First-principles data

Task: estimate the r2SCAN meta-GGA result for IrBiCa₂O₆ (No. 14).
Answer: energy above hull (E_hull) 75 meV atom⁻¹, cohesion energy 4.98 eV atom⁻¹, DOS(EF) 0.30 per eV per atom, unenhanced Sommerfeld coefficient γ 7.0 mJ/(mol K²), density 7.26 g/cm3 and formation energy with SOC -1.887 eV atom⁻¹

Task: estimate the r2SCAN meta-GGA result for AgCu₇ (No. 139).
Answer: S_vib at 50 K 22.4 J/(mol K), S_vib at 100 K 86.4 J/(mol K), S_vib at 200 K 196.0 J/(mol K), S_vib at 298 K 269.6 J/(mol K), S_vib at 600 K 404.8 J/(mol K) and S_vib at 1000 K 505.6 J/(mol K)

Q: What does PBEsol+DMFT give for CoIr₂Ru₂ (No. 160)?
A: The electronic specific heat coefficient is 22.860 mJ/(mol K²).

Task: estimate the PBEsol+DMFT result for Nb2O3 (C2/c).
Answer: electronic specific heat coefficient 2.900 mJ/(mol K²)

Task: estimate the self-consistent phonons (a learned potential corrected by r2SCAN, on DFT's structure as the potential relaxed it when warm) result for Au₂CuPO₄ (No. 1).
Answer: anharmonicity measure σ^A at 300 K without zero-point motion (SCPH, r2SCAN-corrected potential) 0.28, SCPH static frequency of the lowest cell-doubling phonon at 300 K with an r2SCAN-corrected MLIP 15 1/cm, static ω(Γ) of the lowest optical branch at T = 300 K (SCPH, ML potential corrected to r2SCAN) 54 1/cm, static frequency of the lowest zone-center optical phonon, if polar, at 300 K (SCPH, r2SCAN-corrected potential) 54 1/cm, static frequency of the softest supercell mode at 300 K from SCPH with an r2SCAN-corrected MLIP 15 1/cm and S_vib (300 K, SCPH, r2SCAN-corrected MLIP) 213.6 J/(mol K)

Q: What does PBEsol+DMFT give for the (110) surface of AlZnCoRh (No. 216) (8.2 Å film)?
A: The electronic specific heat coefficient is 30.208 mJ/(mol K²).

Q: What does r2SCAN+U give for Co₂ZnCdF₈ (No. 65)?
A: The CV,m at 50 K is 54 J/(mol K), the CV,m at 100 K is 133 J/(mol K), the CV,m at 200 K is 224 J/(mol K), the CV,m at 298 K is 259 J/(mol K), the CV,m at 600 K is 288 J/(mol K) and the CV,m at 1000 K is 295 J/(mol K).

Q: What does r2SCAN meta-GGA give for Cu₂Pd₈Ti (No. 12)?
A: The energy above hull (E_hull) is 20 meV atom⁻¹, the cohesion energy is 4.42 eV atom⁻¹, the DOS(EF) is 0.48 per eV per atom, the unenhanced Sommerfeld coefficient γ is 12.5 mJ/(mol K²) and the density is 10.81 g/cm3.

Q: What does PBEsol+DMFT give for MoTaN (No. 129) (-2% uniaxial strain along [001])?
A: The electronic specific heat coefficient is 1.884 mJ/(mol K²).

Task: estimate the PET-OMAD-S (machine-learned potential) result for Ag₂SrSe₂ (No. 164).
Answer: lowest optical-branch frequency at the BZ center (negative for an imaginary mode) 49.76 1/cm, directionally averaged linear coefficient of thermal expansion (CTE) at 300 K 22.74 ppm/K, linear thermal expansivity normal to the c-axis at 300 K 20.61 ppm/K, c-axis coefficient of thermal expansion (CTE) at 300 K 26.99 ppm/K, Grüneisen constant γ at 300 K 2.121 and Cp at 300 K 127.15 J/(mol K)

Task: estimate the PBEsol+DMFT result for NbCo4Al3 (I4/mmm) (-1% biaxial strain in the (001) plane).
Answer: electronic specific heat coefficient 35.136 mJ/(mol K²)

Q: What does r2SCAN+rVV10 give for PuBr3-type dysprosium trichloride (DyCl3)?
A: The S_vib at 50 K is 14.8 J/(mol K), the S_vib at 100 K is 45.2 J/(mol K), the S_vib at 200 K is 97.6 J/(mol K), the S_vib at 298 K is 133.6 J/(mol K), the S_vib at 600 K is 200.8 J/(mol K) and the S_vib at 1000 K is 251.2 J/(mol K).
Measurements on DyCl3 (C2/m) find a standard entropy of 175.4 J/(mol K) (298.15 K, quoted from Konings and Kovács's 2003 assessment).

Task: estimate the r2SCAN meta-GGA result for Ti6CrSn2 (P-62m).
Answer: energy above hull (E_hull) 86 meV atom⁻¹, cohesion energy 4.45 eV atom⁻¹, DOS(EF) 0.42 per eV per atom, unenhanced Sommerfeld coefficient γ 8.91 mJ/(mol K²), density 5.90 g/cm3 and formation energy with SOC -0.220 eV atom⁻¹

Task: estimate the r2SCAN+rVV10 result for BaSr3S4 (Cmmm).
Answer: CV,m at 50 K 61.6 J/(mol K), CV,m at 100 K 133.6 J/(mol K), CV,m at 200 K 178.4 J/(mol K), CV,m at 298 K 189.6 J/(mol K), CV,m at 600 K 196.8 J/(mol K) and CV,m at 1000 K 198.4 J/(mol K)

Task: estimate the DFT (PBEsol) result for pyrite-type ruthenium ditelluride (RuTe2) (at 3 GPa).
Answer: lowest optical-branch frequency at the BZ center (negative for an imaginary mode) 101.8 1/cm, directionally averaged linear coefficient of thermal expansion (CTE) at 300 K 6.158 ppm/K, Grüneisen constant γ at 300 K 1.491, Cp at 300 K 71.04 J/(mol K) and entropy (298.15 K) 94.56 J/(mol K)
When RuTe2 (Pa-3) at ambient pressure is measured, the heat capacity is 72.42 J/(mol K) (powder, 298.15 K, adiabatic calorimetry) and the standard entropy is 94.95 J/(mol K) (powder, 298.15 K, adiabatic calorimetry).

Q: What does r2SCAN meta-GGA give for Nb₂Se₂S (No. 11)?
A: The energy above hull (E_hull) is 38 meV atom⁻¹, the cohesion energy is 5.28 eV atom⁻¹, the DOS(EF) is 0.37 per eV per atom, the unenhanced Sommerfeld coefficient γ is 4.40 mJ/(mol K²) and the density is 6.28 g/cm3.

Task: estimate the r2SCAN meta-GGA result for Pt₂AgF₁₁ (No. 140).
Answer: energy above hull (E_hull) 59 meV atom⁻¹, cohesion energy 3.06 eV atom⁻¹, DOS(EF) 0.68 per eV per atom, unenhanced Sommerfeld coefficient γ 22.4 mJ/(mol K²), density 5.76 g/cm3 and formation energy with SOC -1.392 eV atom⁻¹

Q: What does r2SCAN meta-GGA give for Co₃TaB₂ (No. 191)?
A: The energy above hull (E_hull) is 93 meV atom⁻¹, the cohesion energy is 6.08 eV atom⁻¹, the DOS(EF) is 0.45 per eV per atom, the unenhanced Sommerfeld coefficient γ is 6.42 mJ/(mol K²), the density is 10.88 g/cm3 and the formation energy with SOC is -0.326 eV atom⁻¹.

Task: estimate the r2SCAN+rVV10 result for NbNiTe5 (Cmcm).
Answer: energy above hull (E_hull) 0.0 meV atom⁻¹, cohesion energy 3.83 eV atom⁻¹, DOS(EF) 0.27 per eV per atom, unenhanced Sommerfeld coefficient γ 4.48 mJ/(mol K²), density 7.04 g/cm3 and formation energy with SOC -0.375 eV atom⁻¹

Task: estimate the DFT (PBEsol) result for ZrY₂As₃ (No. 139).
Answer: lowest optical-branch frequency at the BZ center (negative for an imaginary mode) 81.24 1/cm, directionally averaged linear coefficient of thermal expansion (CTE) at 300 K 9.719 ppm/K, Grüneisen constant γ at 300 K 1.579, Cp at 300 K 145.14 J/(mol K) and entropy (298.15 K) 206.16 J/(mol K)

Task: estimate the PBEsol+DMFT result for GaNiIrSc (No. 186).
Answer: electronic specific heat coefficient 5.952 mJ/(mol K²)

Task: estimate the r2SCAN+rVV10 result for ZrOTe (No. 129).
Answer: S_vib at 50 K 8.7 J/(mol K), S_vib at 100 K 28.2 J/(mol K), S_vib at 200 K 60.9 J/(mol K), S_vib at 298 K 85.2 J/(mol K), S_vib at 600 K 133.5 J/(mol K) and S_vib at 1000 K 170.7 J/(mol K)

Task: estimate the r2SCAN meta-GGA result for Ga₄Cu₂Y₃ (No. 12).
Answer: energy above hull (E_hull) 1 meV atom⁻¹, cohesion energy 4.14 eV atom⁻¹, DOS(EF) 0.41 per eV per atom, unenhanced Sommerfeld coefficient γ 8.73 mJ/(mol K²) and density 6.36 g/cm3

Task: estimate the PBEsol+DMFT result for VTi₂Si₃ (No. 38).
Answer: electronic specific heat coefficient 12.144 mJ/(mol K²)

Q: What does PBEsol+DMFT give for the (010) surface of NiSbAs (No. 31) (9.8 Å film)?
A: The electronic specific heat coefficient is 2.202 mJ/(mol K²).

Task: estimate the r2SCAN meta-GGA result for Sn₄Zr₃Sb₂ (No. 5).
Answer: energy above hull (E_hull) 20 meV atom⁻¹, cohesion energy 4.40 eV atom⁻¹, DOS(EF) 0.33 per eV per atom, unenhanced Sommerfeld coefficient γ 6.93 mJ/(mol K²), density 8.04 g/cm3 and formation energy with SOC -0.489 eV atom⁻¹

Task: estimate the r2SCAN+rVV10 result for amorphous Nb₂O₅–La₂O₃ (93 mol% Nb₂O₅, 7 mol% La₂O₃) (remark: a learned potential made the glass).
Answer: vibrational entropy S_vib at 300 K 2.41 k_B per atom and zero-point energy 70.6 meV atom⁻¹

Q: What does PET-OMAD-S (machine-learned potential) give for NiP₂ (nickel diphosphide) (No. 58)?
A: The lowest optical-branch frequency at the BZ center (negative for an imaginary mode) is 154.8 1/cm, the directionally averaged linear coefficient of thermal expansion (CTE) at 300 K is 7.748 ppm/K, the Grüneisen constant γ at 300 K is 1.232, the Cp at 300 K is 63.81 J/(mol K) and the entropy (298.15 K) is 61.95 J/(mol K).
In experiments on NiP2 (C2/c), the standard entropy is 73.3 J/(mol K) (298 K). In experiments on NiP2 (cubic pyrite type, Pa-3), the heat capacity is 66.96 J/(mol K) (ceramic, 303.64 K, calorimetry with 4He cooling).

Q: What does r2SCAN meta-GGA give for skutterudite Ru₄LaAs₁₂?
A: The energy above hull (E_hull) is 0.0 meV atom⁻¹, the cohesion energy is 4.30 eV atom⁻¹, the DOS(EF) is 0.40 per eV per atom, the unenhanced Sommerfeld coefficient γ is 16.0 mJ/(mol K²) and the density is 7.68 g/cm3.

Q: What does r2SCAN meta-GGA give for Ga₄Fe₄La₃ (No. 217)?
A: The energy above hull (E_hull) is 159 meV atom⁻¹, the cohesion energy is 4.12 eV atom⁻¹, the DOS(EF) is 0.47 per eV per atom, the unenhanced Sommerfeld coefficient γ is 12.2 mJ/(mol K²) and the density is 6.74 g/cm3.

Task: estimate the r2SCAN+DMFT at 600 K with a fixed double counting result for AlMn₃NbTi (No. 186) (double counting: fixed, bands: r2scan, kelvin: 600).
Answer: spectral weight on magnetic ions normalised to the total at the poorer edge of the DMFT energy gap, assigned 0 if there is no gap or a broad band sets it 0.00 % and electronic heat capacity coefficient by DMFT 27.0 mJ/(mol K²)

Q: What does DFT (PBEsol) give for Pt₃Nb (No. 123)?
A: The lowest optical-branch frequency at the BZ center (negative for an imaginary mode) is 82.70 1/cm, the directionally averaged linear coefficient of thermal expansion (CTE) at 300 K is 8.188 ppm/K, the Grüneisen constant γ at 300 K is 2.467, the Cp at 300 K is 99.84 J/(mol K) and the entropy (298.15 K) is 151.84 J/(mol K).